| Compound | Symmetry | System | Theory | Result | lab value |
|---|---|---|---|---|---|
| tetragonal BrN₃Sr₂U | P4/nmm | - | r2SCAN | formation energy -1.59 eV/atom | - |
| cubic Cl₆Cs₂NaV | Fm3̄m | - | r2SCAN | density of states within about 0.2 eV of the Fermi level 0.769 states/eV per atom; spin polarisation near the Fermi level 100 %; largest spin moment on one atom 1.922 μB | - |
| rhombohedral Cl₂CsK | R3̄m | biaxial ε∥ = -0.5%, (0001) plane | PBEsol | lowest optical phonon at the zone centre (negative if imaginary) 69.22 cm⁻¹; mean electronic relative permittivity 2.479; long-wavelength refractive index (mean over directions) 1.574; birefringence (extraordinary less ordinary index) 0.006 | - |
| Hg2SnSe4 | I-4 | - | r2SCAN+rVV10 | bulk modulus 35 GPa | - |
| Ba2CuO2Cl | R-3m | (10-14) surface | r2SCAN+rVV10 | surface energy 0.52 J/m2 | - |
| C54 titanium disilicide | - | biaxial ε∥ = +2%, (001) plane | BLYP | volume 15.5 Å³/atom | unstrained TiSi2 (Fddd): volume = 14.14 Å³/atom (diffraction) |
| tetragonal CZGSe | I4̄ | - | r2SCAN | mean electron effective mass 0.09 m_e | - |
| tetragonal Cs₄F₄Hg | I4/mmm | - | r2SCAN+rVV10 | formation energy -2.53 eV/atom | - |
| cubic CaMgSn | F4̄3m | - | HSE06 | theoretical band gap 0.00 eV | - |
| SiMe3(OiPr), 220 °C | - | - | B3LYP-D3(BJ) saddle energies with OrbMol vibrations in transition-state theory | log10 of the selectivity for oxide 3.23 | - |
| orthorhombic lead monoxide | Pmn2₁ | - | r2SCAN+rVV10, at 0 K, by one route | spontaneous polarisation 45.5 μC/cm² | - |
| zinc-blende carborundum | - | - | PBEsol | lattice constant a 4.364 Å; density 3.204 g/cm³; mean distance to the nearest neighbour 1.890 Å; shortest distance from Si to its first shell of neighbours 1.890 Å; longest distance from Si to its first shell of neighbours 1.890 Å | a = 4.36 Å (3C, 298 K), density = 3.22 g/cm³ (β, X-ray density) |
| orthorhombic LiN | Immm | - | r2SCAN | volume 8.9 Å³/atom | - |
| monazite-type lanthanum orthovanadate | - | - | r2SCAN+rVV10 | net magnetic moment 0.00 μB/atom | - |
| tetragonal ClO₂Os | P4/mmm | - | PBEsol | volume 16.9 Å³/atom | - |
| hexagonal BaBiLi | P6₃/mmc | - | PBEsol | elastic Debye temperature 200.8 K | - |
| AlB2-type VB2 | P6/mmm | - | PBE | shear modulus 242 GPa; Young's modulus 566 GPa | Young's modulus = 510 GPa |
| Ba3Se2F2 | I213 | - | r2SCAN+rVV10 | formation energy -2.83 eV/atom | - |
| C14 HfMn2 | P63/mmc | - | PBE | net magnetic moment 0.39 μB/atom | - |
| BaAl2B2O7 | Pmn21 | - | HSE06 | theoretical band gap 6.72 eV | BaAl2B2O7 (R32): optical gap = 6.19 eV |
| rhombohedral LaO₄Pa | R3̄m | - | HSE06 | theoretical least direct gap 5.20 eV | - |
| Th3Sn2C | P4/mbm | no spin | r2SCAN | volume 26.1 Å³/atom | - |
| rhombohedral In₂Te₆Zn₃ | R3 | - | HSE06+D3 | theoretical band gap 1.57 eV | - |
| cubic AgBa₂Bi | Fm3̄m | - | r2SCAN+rVV10 | formation energy -0.79 eV/atom | - |
| CaPt5 | P6/mmm | - | revPBE | theoretical band gap 0.00 eV | - |
| cubic Br₆CuRb₂Rh | Fm3̄m | - | HSE06 | theoretical band gap 1.02 eV | - |
| TaO2Cl2 | C2/c | - | HSE06 | theoretical least direct gap 2.43 eV | - |
| Cu2GaAlSe4 | I-42m | - | r2SCAN | formation energy -0.65 eV/atom | - |
| RuAl2 | I4/mmm | Ag substituting for Ru, under -0.5% of biaxial strain in the (001) plane, 1 in 9 | PBE | theoretical gap between filled and empty levels 0.000 eV | - |
| hexagonal CuGa₃Ir₂Th₃ | P6̄2m | - | r2SCAN | formation energy -0.82 eV/atom | - |
| CsAu3TiS4 | P-43m | - | r2SCAN+rVV10 | formation energy -0.63 eV/atom | - |
| trigonal AlGaP₂ | P3m1 | uniaxially strained by -2% along [0001] | PBEsol | shear modulus (Hill average) 47.31 GPa; Young's modulus (Hill average) 120.8 GPa; elastic constant C11 158.0 GPa; elastic constant C12 61.43 GPa; elastic constant C13 46.92 GPa | - |